Simulation summary

CsCr3O8 (P-3m1) / r2SCAN+U / volumetric mass density 3.38 g/cm³ / ΔE vs. competing phases 10 meV/atom
Rb2Rh3Pb5 (R-3m) / PBE / volumetric mass density 8.24 g/cm³ / cohesive energy 3.46 eV atom⁻¹ / Fermi-level density of states 0.55 per eV per atom
tetragonal ThGeO$_4$ (No. 141) / r2SCAN with independent particles and HSE06's gap, at 589 nm / real part of the complex refractive index at 589 nm 1.89; vs lab value: refractive index 1.954 (at 589 nm, along c, polarizing microscope)
tetragonal Sr$_2$NbMoO$_6$ (No. 87) / r²SCAN / saturation magnetic polarisation J$_s$ 0.00 T / energy gain of the FM state over the most stable alternative spin configuration -162.5 meV per magnetic atom
trigonal SrGe$_2$Se$_3$ (No. 164) / HSE06 / calculated minimum vertical gap between the valence and conduction bands 1.28 eV
Cl3RbSr (I4mm) / r2SCAN+rVV10 / calculated minimum vertical gap between the valence and conduction bands 3.63 eV
cubic CsRe$_2$O$_6$ (No. 227) / PBEsol / net spin moment 0.22 μ_B/atom
sodium-doped Cu$_2$O with a dopant concentration of 10^15 cm⁻³, annealed at 500 °C after growth at 520 °C, an anion share of 1 and a hydrogen partial pressure of 10^0 bar / VASP (PBEsol) (remark: hydrogen from H2 or its compound with the anion, whichever gives it the lower chemical potential) / acceptor depth 0.145 eV / log10(compensating charge concentration [cm^-3]) 13.75